{"compound": "C14H10Al2Cl4O4", "space_group": "P-1", "method": "LDA", "atomic volume [Å³ per atom]": 12.1, "lab value": "volume 13.42 Å³/atom (100 K, diffraction)"}
{"compound": "Na2UO4", "space_group": "Pbam", "method": "r2SCAN+rVV10", "atomic volume [Å³ per atom]": 13.5, "lab value": "Na2UO4 (Pccn): volume 14.49 Å³/atom (diffraction)"}
{"compound": "Mg2FeF6", "space_group": "P4_2/mnm", "method": "r2SCAN+U", "atomic volume [Å³ per atom]": 11.3}
{"compound": "SnxTi1−xO2 (x = 0.738)", "space_group": "P4_2/mnm", "system": "substitutionally disordered alloy", "method": "r2SCAN", "atomic volume [Å³ per atom]": 11.7}
{"compound": "TiRhCuGa", "space_group": "F-43m", "system": "(111) biaxial strain, ε = +1.2%", "method": "rMS-RPBEl", "atomic volume [Å³ per atom]": 14.1}
{"compound": "HgP2", "space_group": "P-3m1", "method": "r2SCAN+rVV10", "atomic volume [Å³ per atom]": 22.9}
{"compound": "TiIrCuAl", "space_group": "F-43m", "method": "MS-B86bl", "atomic volume [Å³ per atom]": 14.0}
{"compound": "HfTa2VO8", "space_group": "C222", "method": "PBEsol", "atomic volume [Å³ per atom]": 12.8}
{"compound": "Li3NiIr5Zn", "space_group": "Cm", "method": "r2SCAN", "atomic volume [Å³ per atom]": 13.2}
{"compound": "CaTi11O20", "space_group": "P-1", "method": "r2SCAN+U", "atomic volume [Å³ per atom]": 11.1}
{"compound": "MnRh2Cd4", "space_group": "P4/mmm", "method": "r2SCAN", "atomic volume [Å³ per atom]": 18.6}
{"compound": "NaHHfF6", "space_group": "P1", "method": "HSE06", "atomic volume [Å³ per atom]": 14.3}
{"compound": "Pt2Pd8MgInGe2", "space_group": "I4/mmm", "method": "r2SCAN", "atomic volume [Å³ per atom]": 16.0}
{"compound": "Ir2HgGa", "space_group": "P4/mmm", "method": "PET-OMAD-S (machine-learned potential)", "atomic volume [Å³ per atom]": 15.2}
{"compound": "SiP2O7", "space_group": "P6_3/m", "method": "MACE-MPA-0 (machine-learned potential)", "atomic volume [Å³ per atom]": 12.0, "lab value": "SiP2O7 (P21/c): volume 11.01 Å³/atom (diffraction)"}
{"compound": "Sn2WO4", "space_group": "Pbam", "method": "r2SCAN+rVV10", "atomic volume [Å³ per atom]": 15.2}
{"compound": "PdCu4Ge", "space_group": "C2/m", "method": "r2SCAN", "atomic volume [Å³ per atom]": 12.7}
{"compound": "CaMgRh2O5", "space_group": "P21/m", "method": "r2SCAN", "atomic volume [Å³ per atom]": 10.6}
{"compound": "In5GaP6", "space_group": "C2/m", "method": "PET-MAD-S 1.6 (machine-learned potential)", "atomic volume [Å³ per atom]": 20.7}
{"compound": "KScO2", "space_group": "R-3m", "method": "r2SCAN", "atomic volume [Å³ per atom]": 13.7}
{"compound": "WMnPt6", "space_group": "P4/mmm", "method": "r2SCAN", "atomic volume [Å³ per atom]": 15.2}
{"compound": "pyrite-type MgO2", "system": "(001) biaxial strain, ε = -1.5%", "method": "HISS", "atomic volume [Å³ per atom]": 9.1}
{"compound": "Zr4Mo2Ga3C3", "space_group": "C2/c", "method": "r2SCAN", "atomic volume [Å³ per atom]": 15.3}
{"compound": "Sr2Nd2O5", "space_group": "R-3m", "method": "r2SCAN", "atomic volume [Å³ per atom]": 16.4}